First-principles data

## Cs3RbBr4F4 [Amm2]
HSE results
bulk modulus: 17 GPa

## PdCs2O2 [Immm, #71]
SevenNet-l3i5+D3(BJ) (machine-learned potential) results
bulk modulus: 58 GPa

## ZnFe2As2O10H2 [P2_1/c, #14]
r2SCAN+U results
bulk modulus: 100 GPa

## Ga2FeZr6 [P-62m, #189]
r²SCAN results
bulk modulus: 104 GPa

## In2Cu2Se3S [C2, #5]
r2SCAN+rVV10 results
bulk modulus: 67 GPa

## Sn2Ir2Ca3 [Pbcm, #57]
r2SCAN+rVV10 results
bulk modulus: 71 GPa

## lithium orthomolybdate (Li2MoO4) [Fd-3m, #227]
r2SCAN+U+rVV10 results
bulk modulus: 77 GPa

## Pt6CrNb [P4/mmm, #123]
r²SCAN results
bulk modulus: 248 GPa

## Al3V4Ti2 [C2/m, #12]
r²SCAN results
bulk modulus: 120 GPa

## ZnSr2SbP [Cmc2_1, #36]
r2SCAN+rVV10 results
bulk modulus: 43 GPa

## ScTiNi2Sn2 [P-4m2]
r²SCAN results
bulk modulus: 119 GPa

## Ta4AuC2S [P-6m2]
r²SCAN results
bulk modulus: 224 GPa

## SnRh3B [I4/mcm, #140]
r²SCAN results
bulk modulus: 216 GPa

## In2PtPd [Fm-3m, #225]
r2SCAN+rVV10 results
bulk modulus: 157 GPa

## ZnNa2O2 [I4/mmm, #139]
GGA-PBEsol results
bulk modulus: 48 GPa

## IrRu2Hf3 [P4/mmm, #123]
r²SCAN results
bulk modulus: 212 GPa

## Ni4AgW [F-43m, #216]
SevenNet-0 (machine-learned potential) results
bulk modulus: 214 GPa

## CrB-type tantalum monoboride
r²SCAN results
bulk modulus: 301 GPa
lab value: bulk modulus = 302 GPa (compression measurement)

## In3BiTe6 [P2_1/m, #11]
r2SCAN+rVV10 results
bulk modulus: 25 GPa

## TaTiMg [P4/nmm, #129]
r²SCAN results
bulk modulus: 84 GPa

## Pt2MgSi2 [C2/m, #12]
HSE results
bulk modulus: 148 GPa

## Zn5Pt4Ni [P4/mmm, #123]
r²SCAN results
bulk modulus: 192 GPa

## SnNi2Pd2Ge [P-1, #2]
GGA-PBEsol results
bulk modulus: 163 GPa

## CoFe3Hf2 [R-3m, #166]
r²SCAN results
bulk modulus: 161 GPa